First-principles data

Q: What does PBEsol+DMFT give for L12 TiCo3 (Pm-3m)?
A: The Sommerfeld coefficient is 25.100 mJ/(mol K²).

Task: estimate the r²SCAN, harmonic, at constant volume result for orthorhombic Dy2Mn2BeB7 (Pmc2_1, No. 26).
Answer: lattice specific heat at 298 K in the harmonic approximation (r2SCAN) 198 J/(mol K)

Task: estimate the r²SCAN+rVV10, harmonic, at constant volume result for KCuTe2 (P4/nmm).
Answer: lattice specific heat at 298 K in the harmonic approximation (r2SCAN) 97.6 J/(mol K)

Task: estimate the r2SCAN meta-GGA result for orthorhombic ordered ScTe0.2Se0.8 (Immm, No. 71).
Answer: energy above hull (E_hull) 74 meV/atom, atomization energy per atom 4.92 eV atom⁻¹, D(EF) 0.64 per eV per atom, bare Sommerfeld coefficient 3.02 mJ/(mol K²), density ρ 5.19 g cm⁻³ and formation energy with SOC -1.669 eV atom⁻¹

Task: estimate the r2SCAN meta-GGA result for Ni3Sn4 with gallium occupying 6 out of 12 tin sites (remark: it fails the test of stability).
Answer: volumetric change from elements to compound -9.97 %, enthalpy of formation from the elements -0.252 eV/atom and E_hull (compound itself excluded from the hull) 0.085 eV/atom

Q: What does r²SCAN, harmonic give for Sc3TiAs4 (R-3m)?
A: The r2SCAN ratio of the top to the bottom of the first phonon gap (1 if gapless) is 1, the zero-point energy (r2SCAN) is 35.1 meV/atom and the S_vib(298 K, r2SCAN) is 236.0 J/(mol K).

Task: estimate the r²SCAN+rVV10 result for orthorhombic VTe5 (Cmcm, No. 63).
Answer: energy above hull (E_hull) 73 meV/atom, atomization energy per atom 3.11 eV atom⁻¹, D(EF) 0.12 per eV per atom, bare Sommerfeld coefficient 1.68 mJ/(mol K²), density ρ 6.03 g cm⁻³ and formation energy with SOC -0.196 eV atom⁻¹

Task: estimate the r2SCAN meta-GGA result for tetragonal FeHgAsO (P4/nmm, No. 129).
Answer: energy above hull (E_hull) 393 meV/atom, atomization energy per atom 3.06 eV atom⁻¹, D(EF) 0.11 per eV per atom, bare Sommerfeld coefficient 1.04 mJ/(mol K²), density ρ 7.48 g cm⁻³ and formation energy with SOC -0.368 eV atom⁻¹

Task: estimate the r2SCAN meta-GGA result for orthorhombic Ba3ZnSi3 (Imm2, No. 44).
Answer: energy above hull (E_hull) 12 meV/atom, atomization energy per atom 3.58 eV atom⁻¹, D(EF) 0.21 per eV per atom, bare Sommerfeld coefficient 3.43 mJ/(mol K²) and density ρ 4.49 g cm⁻³

Q: What does r2SCAN meta-GGA give for LiErP4O12 (C2/c)?
A: The vibrational entropy S_vib at T = 50 K is 18 J/(mol K), the vibrational entropy S_vib at T = 100 K is 68 J/(mol K), the vibrational entropy S_vib at T = 200 K is 176 J/(mol K), the vibrational entropy S_vib at T = 298 K is 275 J/(mol K), the vibrational entropy S_vib at T = 600 K is 508 J/(mol K) and the vibrational entropy S_vib at T = 1000 K is 713 J/(mol K).

Task: estimate the PBEsol+DMFT result for trigonal Ti6O (P-31m, No. 162) (under biaxial strain of +2% in the (11-20) plane).
Answer: Sommerfeld coefficient 16.394 mJ/(mol K²)

Task: estimate the r2SCAN meta-GGA result for tetragonal LaCu4 (I4/mmm, No. 139).
Answer: energy above hull (E_hull) 53 meV/atom, atomization energy per atom 4.00 eV atom⁻¹, D(EF) 0.50 per eV per atom, bare Sommerfeld coefficient 5.95 mJ/(mol K²) and density ρ 7.68 g cm⁻³

Q: What does PBEsol+DMFT give for V12GeAs3 (Fm-3)?
A: The Sommerfeld coefficient is 35.17 mJ/(mol K²).

Task: estimate the PBEsol+DMFT result for rhombohedral Ba2Rh2Zn (R-3m, No. 166).
Answer: Sommerfeld coefficient 9.275 mJ/(mol K²)

Task: estimate the r2SCAN meta-GGA result for La3Y2Rh2 (C2/m).
Answer: energy above hull (E_hull) 53 meV/atom, atomization energy per atom 4.92 eV atom⁻¹, D(EF) 0.89 per eV per atom, bare Sommerfeld coefficient 14.70 mJ/(mol K²) and density ρ 6.53 g cm⁻³

Q: What does r2SCAN meta-GGA give for rhombohedral Li3PaU3S8 (R-3m, No. 166)?
A: The energy above hull (E_hull) is 56 meV/atom, the atomization energy per atom is 5.16 eV atom⁻¹, the D(EF) is 0.19 per eV per atom, the bare Sommerfeld coefficient is 6.6 mJ/(mol K²), the density ρ is 5.87 g cm⁻³ and the formation energy with SOC is -1.742 eV atom⁻¹.

Q: What does PBEsol+DMFT give for the (110) tetragonal Co5Pt4 surface (I4/mmm, No. 139) (11.1 Å thick)?
A: The Sommerfeld coefficient is 236.34 mJ/(mol K²).

Q: What does r2SCAN meta-GGA give for hexagonal ScAg2Ga (P6_3/mmc, No. 194)?
A: The energy above hull (E_hull) is 110 meV/atom, the atomization energy per atom is 3.40 eV atom⁻¹, the D(EF) is 0.58 per eV per atom, the bare Sommerfeld coefficient is 5.44 mJ/(mol K²) and the density ρ is 7.40 g cm⁻³.

Q: What does PBEsol+DMFT give for Ta2VC (P63/mmc)?
A: The Sommerfeld coefficient is 15.272 mJ/(mol K²).

Q: What does r2SCAN meta-GGA give for La3Pt4 (R-3)?
A: The vibrational entropy S_vib at T = 50 K is 79.8 J/(mol K), the vibrational entropy S_vib at T = 100 K is 174.3 J/(mol K), the vibrational entropy S_vib at T = 200 K is 287.7 J/(mol K), the vibrational entropy S_vib at T = 298 K is 356.3 J/(mol K), the vibrational entropy S_vib at T = 600 K is 477.4 J/(mol K) and the vibrational entropy S_vib at T = 1000 K is 566.3 J/(mol K).

Task: estimate the r²SCAN+U result for trigonal BiCoRhO6 (P312, No. 149).
Answer: energy above hull (E_hull) 67 meV/atom, D(EF) 0.36 per eV per atom, bare Sommerfeld coefficient 7.56 mJ/(mol K²), density ρ 7.63 g cm⁻³ and formation energy with SOC -0.976 eV atom⁻¹

Task: estimate the r2SCAN meta-GGA result for tetragonal Ba2MgPt4In3 (P-4m2, No. 115).
Answer: energy above hull (E_hull) 48 meV/atom, atomization energy per atom 4.36 eV atom⁻¹, D(EF) 0.47 per eV per atom, bare Sommerfeld coefficient 11.2 mJ/(mol K²), density ρ 9.74 g cm⁻³ and formation energy with SOC -0.752 eV atom⁻¹

Task: estimate the PBEsol+DMFT result for a (100) film of FeGe2 (about 9 Å thick, with silicon in place of the outermost germanium).
Answer: Sommerfeld coefficient 21.195 mJ/(mol K²)

Task: estimate the PBEsol+DMFT result for WRu4Al3 (I4/mmm).
Answer: Sommerfeld coefficient 5.376 mJ/(mol K²)

Task: estimate the r2SCAN meta-GGA result for tetragonal FeNi2Pt (I-4m2, No. 119).
Answer: energy above hull (E_hull) 32 meV/atom, atomization energy per atom 5.12 eV atom⁻¹, D(EF) 0.97 per eV per atom, bare Sommerfeld coefficient 9.16 mJ/(mol K²), density ρ 12.49 g cm⁻³ and formation energy with SOC -0.207 eV atom⁻¹

Q: What does PBEsol+DMFT give for the (100) monoclinic NiNbO4 surface (C2/m, No. 12) (11.4 Å thick)?
A: The Sommerfeld coefficient is 20.358 mJ/(mol K²).

Q: What does a learned potential, harmonic, on a structure that the potential relaxed and DFT didn't give for cubic Fe3Al2Si3O12 (Ia-3d, No. 230) (element: Fe)?
A: The edge ratio ν_high/ν_low of the lowest-lying vibrational band gap predicted by an ML potential (1 for a gapless spectrum) is 1.24, the vibrational zero-point energy calculated with a machine learning force field is 87.5 meV/atom, the vibrational contribution to the entropy at T = 298 K (ML potential) is 294 J/(mol K), the MLIP-predicted mean iron phonon frequency is 166 cm⁻¹ and the MLIP-predicted per-axis RMS thermal displacement of Fe atoms at 298 K is 0.087 Å.
When it is measured, the standard entropy is 342.6 J/(mol K) (298.15 K, evaluated compilation).

Q: What does r2SCAN meta-GGA give for La2NiRh (Amm2)?
A: The energy above hull (E_hull) is 12 meV/atom, the atomization energy per atom is 5.02 eV atom⁻¹, the D(EF) is 0.58 per eV per atom, the bare Sommerfeld coefficient is 5.48 mJ/(mol K²) and the density ρ is 7.86 g cm⁻³.

Q: What does PBEsol+DMFT give for Mn2B (I4/mcm)?
A: The Sommerfeld coefficient is 7.275 mJ/(mol K²).
In the lab, Mn2B (phase not stated) shows a Sommerfeld coefficient of 13.761 mJ/(mol K²).

Task: estimate the r2SCAN meta-GGA result for RbAuF6 (R-3).
Answer: constant-volume heat capacity (Cv, 50 K) 58.4 J/(mol K), constant-volume heat capacity (Cv, 100 K) 99.2 J/(mol K), constant-volume heat capacity (Cv, 200 K) 144.0 J/(mol K), constant-volume heat capacity (Cv, 298 K) 166.4 J/(mol K), constant-volume heat capacity (Cv, 600 K) 188.8 J/(mol K) and constant-volume heat capacity (Cv, 1000 K) 196.0 J/(mol K)

Q: What does r2SCAN meta-GGA give for trigonal Ti4Ge2CO (P-3m1, No. 164)?
A: The energy above hull (E_hull) is 135 meV/atom, the atomization energy per atom is 5.82 eV atom⁻¹, the D(EF) is 0.48 per eV per atom, the bare Sommerfeld coefficient is 9.04 mJ/(mol K²) and the density ρ is 5.84 g cm⁻³.

Task: estimate the r²SCAN+rVV10 result for amorphous Ge50Sb14Si6S30 (remark: a learned potential made the glass).
Answer: phonon entropy at 300 K 4.07 k_B per atom and ZPE 35.7 meV/atom